Calculated properties

[evGW0@PBEsol] BeCN2 (I-4m2, no. 119), at a pressure of 5 GPa: calculated minimum direct energy gap = 6.455 eV
[DFT-HSE06] Zn2OSe (I-42d, no. 122), (110) surface, 7.2 Å thick: calculated minimum direct energy gap = 2.434 eV
[HSEsol] Na2PtS2 (Immm, no. 71): calculated minimum direct energy gap = 2.581 eV
[DFT-PBEsol] BaTiS4 (C2/c, no. 15), -2% (100) biaxial strain: calculated minimum direct energy gap = 1.477 eV
[DFT-r2SCAN] Lu3AlO6 (Cmc21, no. 36), +3.6% biaxial (100) strain at constant perpendicular cell length: calculated minimum direct energy gap = 4.547 eV
[DFT-r2SCAN] KInI3 (R3): calculated minimum direct energy gap = 1.235 eV
[DFT-HSE06] Ga2Se2Te (I41md, no. 109), uniaxially strained by -2% along [001]: calculated minimum direct energy gap = 2.748 eV
[DFT-HSE06] Cs2KZrOH5 (I4mm, no. 107), uniaxially strained by -0.5% along [100]: calculated minimum direct energy gap = 3.751 eV
[rVV10] Al2Te2ClBr (Cm, no. 8): calculated minimum direct energy gap = 2.133 eV
[HSE12] AgSnCl3 (R-3, no. 148): calculated minimum direct energy gap = 4.200 eV
[HISS] LiSbO3 (R-3c, no. 167), (11-20) surface, 7.8 Å thick: calculated minimum direct energy gap = 3.676 eV
[mBJ] MgGeN2 (R3m, no. 160), +3% biaxial (10-10) strain at constant perpendicular cell length: calculated minimum direct energy gap = 0.950 eV [observed: MgGeN2 (Pna21): band gap 4.28 eV (film, optical transmittance)]
[rev-vdW-DF2] Ga2TeSe (P63mc, no. 186), two-dimensional (2D) nanosheet, 3 layers thick: calculated minimum direct energy gap = 0.542 eV [observed: GaTe0.5Se0.5 (alloy, monoclinic, C2/m): band gap 1.8 eV (nanostructure, photoluminescence)]
[evGW@r²SCAN] Rb2BeO2 (I4/mmm, no. 139): calculated minimum direct energy gap = 5.885 eV
[evGW0@r²SCAN] InGa2BP4 (R3m, no. 160), +0.5% (0001) biaxial strain: calculated minimum direct energy gap = 0.944 eV
[r²SCAN+D3(BJ)] orthorhombic SiSe2, -3% (001) biaxial strain: calculated minimum direct energy gap = 2.223 eV